* Na2TeI6 (P-31m), fixed Ag2TeI6 cell: MACE-MPA-0+D3(BJ) (machine-learned potential) (remark: without LO-TO splitting) highest zone-center phonon 174 cm⁻¹
* C8H10BrNO (P-1): r2SCAN+rVV10 (remark: without LO-TO splitting) highest zone-center phonon 3242 cm⁻¹
* CdRh2In (Fm-3m): DFT (LDA) (remark: without LO-TO splitting) highest zone-center phonon 201 cm⁻¹
* (H3O)Nd(SO4)2 (P21/c): r2SCAN+rVV10 (remark: without LO-TO splitting) highest zone-center phonon 3296 cm⁻¹
* TiNb2Au9 (P-3m1): DFT-PBEsol (remark: without LO-TO splitting) highest zone-center phonon 169 cm⁻¹
* ordered ZnS0.25Se0.75 (P3m1): Stillinger-Weber (force field) (remark: without LO-TO splitting) highest zone-center phonon 439 cm⁻¹
* RuAl3 (Pm-3n): DFT (LDA) (remark: without LO-TO splitting) highest zone-center phonon 582 cm⁻¹
* C6H2F4 (P2_1/c): PET-OMat-S+D3(BJ) (machine-learned potential) (remark: doubtful: it relaxed to a cell whose proportions differ from the given one's by over 8%; without LO-TO splitting) highest zone-center phonon 3198 cm⁻¹
* galena (PbS) (Fm-3m): HISS (remark: without LO-TO splitting) highest zone-center phonon 23 cm⁻¹; vs measured: highest zone-centre phonon 65 cm⁻¹ (at 300 K)
* CdHg2MnS4 (Cm): MACE-MPA-0 (machine-learned potential) (remark: not the ground state; without LO-TO splitting) highest zone-center phonon 282 cm⁻¹
* GeSi5C5Sn (P3m1), (0001)-plane biaxial strain: +1.6%: PET-MAD-S 1.6 (machine-learned potential) (remark: without LO-TO splitting) highest zone-center phonon 905 cm⁻¹
* ordered Ga0.5Al1.5O3 (P-1): DFT-HSE06 (remark: without LO-TO splitting) highest zone-center phonon 825 cm⁻¹
* ordered Hf0.5Ti0.5O2 (I4_1md), uniaxial strain ε = +2.4% along [001]: DFT-r2SCAN (remark: without LO-TO splitting) highest zone-center phonon 811 cm⁻¹
* YCuSTe (R-3m): PET-OMAD-S (machine-learned potential) (remark: without LO-TO splitting) highest zone-center phonon 297 cm⁻¹
* K6O2Se (P-31m): DFT-PBEsol (remark: without LO-TO splitting) highest zone-center phonon 295 cm⁻¹
* Ga3AlSbAs3 (Pmm2): DFT-r2SCAN (remark: without LO-TO splitting) highest zone-center phonon 350 cm⁻¹
* AgSbF6 (R-3): DFT-r2SCAN (remark: without LO-TO splitting) highest zone-center phonon 631 cm⁻¹
* Sr2AuAs (Fm-3m): DFT-HSE06 (remark: without LO-TO splitting) highest zone-center phonon 125 cm⁻¹
* Ag2InGaSe2Te2 (C2): DFT-r2SCAN (remark: without LO-TO splitting) highest zone-center phonon 223 cm⁻¹
* B2 CoFe (Pm-3m), (111)-plane biaxial strain: -3%: DFT-r2SCAN (remark: without LO-TO splitting) highest zone-center phonon 313 cm⁻¹
* ordered InTe0.5S2.5 (P1): r2SCAN+rVV10 (remark: without LO-TO splitting) highest zone-center phonon 374 cm⁻¹
* Ag2ZnSiO4 (I-42m): DFT-r2SCAN (remark: without LO-TO splitting) highest zone-center phonon 876 cm⁻¹
* double perovskite Sm2NiMnO6: r2SCAN+U (remark: without LO-TO splitting) highest zone-center phonon 647 cm⁻¹; vs measured: Sm2NiMnO6 (P21/c): highest zone-centre phonon 641 cm⁻¹ (nanostructure, Raman)
* Zr2GaN (R-3m): DFT-HSE06 (remark: without LO-TO splitting) highest zone-center phonon 530 cm⁻¹